First-principles data

HSE06 gives GeInO₆Sb (P312) a calculated band gap of 3.6 eV. r2SCAN+D4 predicts that GaGeILa (R-3m) has a calculated band gap of 0.7 eV. LDA predicts that Zr2TaC2N (P-3m1) has a calculated band gap of 0.0 eV. PBE predicts that AuCsHg (Cmcm) has a calculated band gap of 0.4 eV. HSE06@PBE gives cubic boron antimonide a calculated band gap of 1.2 eV. r2SCAN+U gives MnRe2O6 (C2/m) a calculated band gap of 0.0 eV. r²SCAN predicts that neodymium phosphate (NdPO₄) (P6₂22) (remark: 4f levels left out) has a calculated band gap of 6.0 eV. LDA predicts that SiGe (P-3m1) (+2% biaxial strain in the (0001) plane) has a calculated band gap of 0.0 eV. As measured, Si0.5Ge0.5 (alloy, amorphous) has an optical gap of 1.43 eV (film, hydrogenated a-Si,Ge:H, about 50 at.% Ge, magnetron sputtered, Tauc plot). r2SCAN+D4 gives beryllium (Be) (P6₃/mmc) (at 4.5 GPa) a calculated band gap of 0.0 eV. In experiments on Be (P63/mmc) at ambient pressure, the band gap is 0 eV (a metal, no gap). DD-r2SCANH with spin-orbit coupling gives BGe₂LiN₄ (Pc) a calculated band gap of 5.0 eV. GLLB-SC gives lithium iodide (LiI) (Cmcm) a calculated band gap of 6.8 eV. In experiments on LiI (Fm-3m), the band gap is 5.9 eV. GW (G0W0@PBE) gives AlAs₂B (P3m1) a calculated band gap of 0.8 eV. PBE predicts that MgN₂OZr₂ (I4/mmm) has a calculated band gap of 0.0 eV. r²SCAN predicts that cubic cadmium telluride has a calculated band gap of 1.2 eV. Measurements on CdTe (F-43m) find a band gap of 1.56 eV (0 K). HSE06 predicts that wurtzite-derived Mg₂N₃P has a calculated band gap of 5.1 eV. Experiment gives Mg2N3P (Cmc21) an optical gap of 5.0 eV (at an unstated temperature, by diffuse reflectance spectroscopy). HSE06 gives spinel magnesium thioaluminate a calculated band gap of 3.5 eV. In the lab, MgAl2S4 (Pnma) shows a band gap of 4.14 eV (single crystal, 300 K, optical energy gap). HSE06 predicts that CdK₂S₄Si (Pmmn) has a calculated band gap of 3.6 eV. HSE06@PBE predicts that N₂Sr₂Zn (I4/mmm) has a calculated band gap of 1.8 eV. HSE06 gives CaGeSiO5 (C2/c) a calculated band gap of 5.7 eV. an optimally tuned hybrid with spin-orbit coupling predicts that B₂F₂O₃Sn (P31m) has a calculated band gap of 7.5 eV. In the lab, it shows a band gap of 5.1 eV (powder, UV-vis reflectance). LDA predicts that a sheet of GaSe (two layers, parallel, Se over Se) has a calculated band gap of 1.5 eV. HSE06 predicts that TaO2(ClO2) (P21) has a calculated band gap of 3.8 eV. HSE06 predicts that OsSSe (Pmn2₁) has a calculated band gap of 0.9 eV. r²SCAN gives PtZr₂ (I4/mmm) a calculated band gap of 0.0 eV.